Simulation summary

Bi$_{2}$Pt$_{3}$Se$_{2}$ [I2$_{1}$3, no. 199], hole transport
functional: HSE06 with spin–orbit coupling
thermopower S with 1e+18 carriers/cm³ at 900 K: -11 uV/K
thermopower S with 1e+19 carriers/cm³ at 900 K: -11 uV/K
thermopower S with 1e+20 carriers/cm³ at 900 K: -11 uV/K
thermopower S with 1e+21 carriers/cm³ at 900 K: -13 uV/K

B8 BaO (11-20) surface, slab thickness = 7.5 Å
functional: r2SCAN
surface electron affinity (EA): 0.50 eV
experiment: BaO (Fm-3m): surface electron affinity = 1.3 eV

Al$_{2}$CrV$_{8}$ [C2/m, no. 12]
functional: r2SCAN
minimum V–V interatomic distance: 2.30 Å
shortest V–Cr bond length: 2.36 Å
shortest V–Al bond length: 2.68 Å

Mo$_{2}$Bi$_{2}$O$_{9}$ [P2$_{1}$/c, no. 14]
functional: optB88-vdW
atomic volume: 15.0 Å^3/atom
experiment: volume = 14.81 Å³/atom (diffraction)